* wurtzite LiBr in P63mc: DFT-r2SCAN (remark: without LO-TO splitting) highest phonon wavenumber at q = 0 (without LO–TO splitting) 339 cm^-1 [expt.: LiBr (Fm-3m): highest zone-centre phonon = 171 cm⁻¹ (film, 295 K, far-infrared transmission minimum)]
* hexagonal H3O3Pr: DFT-r2SCAN (remark: 4f levels left out) calculated Eg 4.2 eV
* Pb2SnTiO6 in P4/mmm: DFT-PBE mean atomic volume 13 Å3/atom
* MgAl2Se4 in Fd-3m: DFT-r2SCAN mean atomic volume 22 Å3/atom
* AsKMg in P4/nmm: DFT-HSE06 calculated minimum vertical gap between the valence and conduction bands 1.99 eV
* BiLa2 in I4/mmm: r²SCAN+rVV10 mass density 7.96 g/cm³, energy relative to competing phases -32 meV atom⁻¹, cohesive energy Ec 4.60 eV/atom, DOS(EF) 0.79 per eV per atom
* CsF6FeZn in Imma, element: Fe: PBEsol+U+V (U and V by linear response) highest PBEsol+U+V on-site magnetic moment 3.95 μ_B
* Be11CP6 in R3: diffusion Monte Carlo on cohesion (with LDA's fixed nodes, against r²SCAN+rVV10) DMC correction to E_coh -0.43 eV/atom
* C5H3NI2 in Fmm2: r²SCAN+D4 mass density 3.07 g/cm³, energy relative to competing phases 355 meV atom⁻¹
* vacancy-ordered double perovskite Br6Cs2Ti: r²SCAN+rVV10 mass density 4.40 g/cm³, energy relative to competing phases -82 meV atom⁻¹, cohesive energy Ec 3.46 eV/atom
* AlBP2 in P-4m2: DFT (LDA) mean atomic volume 15 Å3/atom
* Cl6FeZr in P-31c: r²SCAN+U+rVV10 mean atomic volume 25 Å3/atom [expt.: volume = 25.20 Å³/atom (diffraction)]
* KMo2O9Ta in Cm: DFT-r2SCAN total magnetic moment per atom 0.0 μ_B/atom
* IrRh4Sc in C2/m: DFT-PBEsol total magnetic moment per atom 0.0 μ_B/atom
* Br10Ce3Cs in Fm-3m: r²SCAN+U shear modulus G 14 GPa, Young's modulus 38 GPa
* OsS2 in Pnnm, temperature: 300: Boltzmann equation in PET-MAD, on a structure that the potential relaxed and DFT didn't κC/(κP + κC) at 300 K (phonon BTE, ML potential) 0.0 %, four-phonon scattering rate normalized to the total rate for heat-carrying phonons at 300 K (BTE with MLP force constants) 7 %, MLIP-BTE mean free path Λ50 at 50% thermal conductivity accumulation at 300 K 101.6 nm